formula, space group, method, a [Å], observed
rock-salt CaS, Fm-3m, HSE06+D3, 5.608, "a = 5.689 Å (powder, X-ray diffraction)"